Computed values

Crystal & Symmetry & Case & Method & Remark & Result & experiment \\
\hline
monolayer phosphorene on 1T-TaS2 & - & - & r2SCAN+rVV10 & - & unrelaxed work of separation 0.307 J/m²; spacing 3.324 Å; work function of the contact 5.194 eV; change of vacuum level on adding the sheet -0.083 eV & - \\
K(H2)(SH) & Pmc21 & - & r2SCAN+rVV10 & - & energy of formation -0.5 eV/atom & - \\
CoAu2Te5 & C2/c & - & r2SCAN+rVV10 & - & net moment 0.0 μB/atom & - \\
NbMo2S3Se3 & P3m1 & +1% uniaxial strain along [1-100] & GFN1-xTB (tight binding) & doubtful: it relaxed to a cell whose proportions differ from the given one's by over 8% & volume 18 Å³/atom & - \\
Ti3NbIn2 & P4/mmm & - & r2SCAN & - & states at the Fermi level per eV per atom of its element (Ti 3d) 0.75; states at the Fermi level per eV per atom of its element (Nb 4d) 0.58; states at the Fermi level per eV per atom of its element (In 5s) 0.007; states at the Fermi level per eV per atom of its element (In 5p) 0.14 & - \\
ZrTa2C2 & Immm & - & r2SCAN & - & shear modulus 143 GPa; Young's modulus 352 GPa; Poisson ratio 0.23; density 11.4 g/cm³; hydrostatic bulk modulus 214 GPa; universal anisotropy index 0.59 & - \\
Zn3GaB6PO12 & R3m & - & r2SCAN & - & static permittivity 8 & - \\
ZrSiO4 & I41/amd & - & HISS & - & calculated band gap by HISS 7.43 eV; calculated excess of the least direct gap over the band gap by HISS 0.31 eV & band gap 7.1 eV (estimate from synchrotron-excited luminescence spectra) \\
monoclinic ZrO2 & P21/c & Al(Zr)–Cl(O) & PBE0 & - & binding energy (positive if they attract) (Al_Zr(-1) + Cl_O(+1) → Al_Zr–Cl_O(0)) 1.76 eV; binding energy (positive if they attract) (Al_Zr(-1) + Cl_O(0) → Al_Zr–Cl_O(-1)) 1.54 eV & - \\
Gd3AlVS7 & P63 & at 600 K & r2SCAN & - & lattice thermal conductivity within one 100 nm grain (a) 0.73 W/(m K); lattice thermal conductivity within one 100 nm grain (b) 0.73 W/(m K); lattice thermal conductivity within one 100 nm grain (c) 1.2 W/(m K) & - \\
Zn2Mo3O8 & P63mc & hole-type charge carriers & r2SCAN+U+SOC & The holes are so heavy that they may hop rather than move in bands, which the calculation assumes & Seebeck coefficient at 600 K (doping 1e+18 per cm³) 840 μV/K; Seebeck coefficient at 600 K (doping 1e+19 per cm³) 642 μV/K; Seebeck coefficient at 600 K (doping 1e+20 per cm³) 443 μV/K; Seebeck coefficient at 600 K (doping 1e+21 per cm³) 245 μV/K & - \\
LaAlUO6 & P-31c & - & r2SCAN shifted to the HSE06 gap & - & refractive index at 589 nm (across c) 2.07; refractive index at 589 nm (along c) 1.98 & - \\